{"formula": "Zn₂AuGaTe₄", "sg": "P4̄2c", "xc": "r2SCAN+rVV10", "calculated density [g/cc]": 6.53, "energy above the convex hull of competing phases [meV/atom]": 45, "E_coh per atom [eV per atom]": 2.89}
{"formula": "PbHgO₂", "sg": "R3̄m", "case": "constrained to the BaHgO₂ lattice", "xc": "PBEsol", "computed E_g (direct) [eV]": 1.958}
{"formula": "rock-salt HfN", "sg": "Fm-3m", "expt.": "volume = 11.53 Å³/atom (diffraction)", "xc": "PBE", "volume [Å³ per atom]": 11.8}
{"formula": "VWCS", "sg": "R3m", "xc": "PBEsol", "orientation-averaged ρλ product [10⁻¹⁶ Ω m²]": 7.402, "ρ_0λ within the basal plane [10⁻¹⁶ Ω m²]": 7.610, "ρλ figure of merit for c-axis transport [10⁻¹⁶ Ω m²]": 7.018, "ν_VRH": 0.318, "polycrystalline longitudinal sound velocity [km/s]": 5.865, "speed of sound (shear waves, polycrystal) [km/s]": 3.030}
{"formula": "NaYZnSe3", "sg": "R3m", "xc": "r2SCAN+rVV10", "calculated density [g/cc]": 4.69, "energy above the convex hull of competing phases [meV/atom]": 44, "E_coh per atom [eV per atom]": 4.11}
{"formula": "BaSbSe2F", "sg": "P-1", "xc": "r2SCAN+rVV10", "magnetic moment [Bohr magnetons per atom]": 0.00}
{"formula": "ZrSnO₄", "sg": "Cmmm", "xc": "r²SCAN", "E_form [eV per atom]": -2.76}
{"formula": "rock-salt SrS", "case": "at 2 GPa", "expt.": "SrS (Fm-3m) at ambient pressure: band gap = 4.32 eV (an indirect gap, at an unstated temperature)", "xc": "r²SCAN", "computed bandgap energy [eV]": 2.83}
{"formula": "antifluorite Rb₂Te", "sg": "Fm3̄m", "xc": "PBE", "volume [Å³ per atom]": 53.4}
{"formula": "NaTl2PO4", "sg": "P21/m", "xc": "r²SCAN", "E_form [eV per atom]": -1.90}
{"formula": "UNiSi", "sg": "Pnma", "xc": "r²SCAN", "volume [Å³ per atom]": 16.9}
{"formula": "SrSiP2", "sg": "I-42d", "xc": "r2SCAN+rVV10", "shear modulus μ [GPa]": 31, "Young's modulus [GPa]": 79}
{"formula": "WMo₃S₅Se₃", "sg": "Cm", "case": "Mo-site Sb (SbMo) (site 1 of 3), on 1 of 6 sublattice sites", "xc": "PBE0", "remark": "doubtful: the step to a band edge, which was taken from another method's bands, may not hold here", "computed gap between the highest occupied and lowest unoccupied levels [eV]": 0.000}
{"formula": "KBeAs", "sg": "P63/mmc", "xc": "r2SCAN+rVV10", "volume [Å³ per atom]": 22.3}
{"formula": "CeCo₃B₂", "sg": "P6/mmm", "xc": "r²SCAN", "largest atomic magnetic moment [μ_B]": 0.72, "μ_0M [T]": 0.00, "modulus of the electron spin polarization P(E_F) [%]": 40, "energy of the lowest non-ferromagnetic order relative to the ferromagnetic state [meV per magnetic atom]": -24}
{"formula": "InAl2N3", "sg": "P3m1", "case": "-4.5% biaxial strain in the (0001) plane, other dimensions held", "xc": "PBEsol", "remark": "doubtful", "static k value": 9.3}
{"formula": "ZrBe₂H₂", "sg": "P3̄m1", "xc": "r²SCAN", "calculated density [g/cc]": 4.40, "energy above the convex hull of competing phases [meV/atom]": 96, "E_coh per atom [eV per atom]": 3.91, "DOS(E_F) [per eV per atom]": 0.03}
{"formula": "zinc-blende SiGe", "sg": "F4̄3m", "case": "(001) in-plane biaxial strain of -0.8%", "xc": "GFN1-xTB (tight binding)", "lowest zone-centre optic mode frequency (negative when imaginary) [1/cm]": 337.1}
{"formula": "Cu2Sb-type MnAlGe(100)", "sg": "P4/nmm", "case": "slab thickness = 5.8 Å", "xc": "PBE", "surface energy σ [J m⁻²]": 1.42}
{"formula": "gray As", "case": "ultrathin sheet, 1-layer slab", "xc": "rev-vdW-DF2", "remark": "doubtful", "cleaving energy [J m⁻²]": 0.47}
{"formula": "KNa₂BP₂", "sg": "Pnnm", "xc": "DD-RSH-CAM", "computed E_g^dir − E_g (DD-RSH-CAM) [eV]": 0.01}
{"formula": "Cs₂CuSb", "sg": "Cmcm", "case": "temperature: 300, doping: 20", "xc": "a constant relaxation time in r2SCAN with spin-orbit coupling", "Seebeck coefficient at 300 K and an electron concentration of 10²⁰ cm⁻³ in the constant relaxation time approximation [μV K⁻¹]": -206, "Seebeck coefficient at 300 K and a hole concentration of 10²⁰ cm⁻³ in the constant relaxation time approximation [μV K⁻¹]": 264}
{"formula": "Ra₁₀V₆O₂₅", "sg": "P6̄", "xc": "HSE06", "computed minimum direct band gap [eV]": 3.26}
{"formula": "orthorhombic perovskite NaSbO₃", "xc": "r²SCAN", "mean refractive index change per unit pressure [10⁻³ per GPa]": -6.95, "maximum stress-optic coefficient [per TPa]": 4, "largest longitudinal-mode acousto-optic figure of merit [10⁻¹⁵ s³/kg]": 4.92, "maximum Brillouin figure of merit n⁷p²/(ρv) [10⁻⁹ m² s/kg]": 182.3}